{"formula": "Dy2O2Bi (ThCr2Si2 type, I4/mmm, Z = 2, polycrystal, nominal O amount 1.4, powder XRD Rietveld)", "source": "experimental", "unit cell volume [Å³]": 200}
{"formula": "Ag2CoScF7 (Imma, Z = 4, powder)", "source": "experimental", "unit cell volume [Å³]": 621.3}
{"formula": "C2HO2N2Cl (P212121, 64 atoms per cell, 100 K, diffraction)", "source": "experimental", "unit cell volume [Å³]": 821.2}
{"formula": "LaIn4Ni (Cmcm, Z = 4, diffraction)", "source": "experimental", "unit cell volume [Å³]": 546.8}
{"formula": "Ti3AlC (perovskite, Pm-3m, 5 atoms per cell)", "source": "experimental", "unit cell volume [Å³]": 71.99}
{"formula": "InP (cubic, F-43m, 8 atoms per cell)", "source": "experimental", "unit cell volume [Å³]": 202.2}
{"formula": "K2UTe3 (C2/m, Z = 4, diffraction)", "source": "experimental", "unit cell volume [Å³]": 897.1}
{"formula": "Ag3AsS3 (R3c, hexagonal axes, Z = 6, 35 K, diffraction)", "source": "experimental", "unit cell volume [Å³]": 874.8}
{"formula": "LiNiO2 (rhombohedral CsCl2I type, R-3m, hexagonal axes, Z = 3, X-ray diffraction)", "source": "experimental", "unit cell volume [Å³]": 102}
{"formula": "EuNi2P2 (I4/mmm, 10 atoms per cell)", "source": "experimental", "unit cell volume [Å³]": 146.8}
{"formula": "LiPdGaF6 (P-31c, Z = 2, single crystal, single-crystal four-circle diffractometry)", "source": "experimental", "unit cell volume [Å³]": 204.6}
{"formula": "NdNbO4 (C2/c, 24 atoms per cell, diffraction)", "source": "experimental", "unit cell volume [Å³]": 315.4}
{"formula": "GaAs (cubic zinc blende, F-43m, Z = 4, XRD peak at bulk reference position)", "source": "experimental", "unit cell volume [Å³]": 180.6}
{"formula": "CdCl2 (R-3m, hexagonal axes, 9 atoms per cell, diffraction)", "source": "experimental", "unit cell volume [Å³]": 224.5}
{"formula": "CeIn7Pt2 (I4/mmm, 20 atoms per cell, single crystal, 173 K, single-crystal X-ray diffraction)", "source": "experimental", "unit cell volume [Å³]": 456.4}
{"formula": "SnHg2Se4 (I-4, 14 atoms per cell, diffraction)", "source": "experimental", "unit cell volume [Å³]": 385.7}
{"formula": "Hg3As2O8 (P21/c, Z = 4, 298 K, diffraction)", "source": "experimental", "unit cell volume [Å³]": 757.9}
{"formula": "LaNb7O19 (P321, 54 atoms per cell, diffraction)", "source": "experimental", "unit cell volume [Å³]": 679.6}
{"formula": "AlH2C2Br3N (P21/c, 36 atoms per cell, 123 K, diffraction)", "source": "experimental", "unit cell volume [Å³]": 736.8}
{"formula": "NaGdH2S2O9 (P3221, Z = 3, 296 K, diffraction)", "source": "experimental", "unit cell volume [Å³]": 523.7}
{"formula": "Sb2S3 (Pnma, Z = 4, 173 K, diffraction)", "source": "experimental", "unit cell volume [Å³]": 485}
{"formula": "TlCo2Se2 (I4/mmm, 10 atoms per cell, diffraction)", "source": "experimental", "unit cell volume [Å³]": 197.3}
{"formula": "MgTe (wurtzite (B4), P63mc, 4 atoms per cell)", "source": "experimental", "unit cell volume [Å³]": 130.8}
{"formula": "EuCo2As2 (ThCr2Si2-type tetragonal, I4/mmm, 10 atoms per cell, 300 K, diffraction)", "source": "experimental", "unit cell volume [Å³]": 175.1}
{"formula": "Tl (β, bcc, Im-3m, 2 atoms per cell, phase stable above 230 C)", "source": "experimental", "unit cell volume [Å³]": 58.5}
{"formula": "Zr3AlC2 (P63/mmc, Z = 2, XRD)", "source": "experimental", "unit cell volume [Å³]": 191.9}
{"formula": "LaTe (Fm-3m, 8 atoms per cell, diffraction)", "source": "experimental", "unit cell volume [Å³]": 265.7}
{"formula": "Eu2Ru2O7 (pyrochlore, Fd-3m, Z = 8)", "source": "experimental", "unit cell volume [Å³]": 1078}
{"formula": "EuSi2 (I41/amd, 12 atoms per cell, diffraction)", "source": "experimental", "unit cell volume [Å³]": 252.9}
{"formula": "C2Se3N2 (Pnma, 28 atoms per cell, diffraction)", "source": "experimental", "unit cell volume [Å³]": 615.7}
{"formula": "BaCd (B2, Pm-3m, 2 atoms per cell)", "source": "experimental", "unit cell volume [Å³]": 74.78}
{"formula": "TlTmSe2 (α-NaFeO2 type, R-3m, hexagonal axes, Z = 3)", "source": "experimental", "unit cell volume [Å³]": 345.9}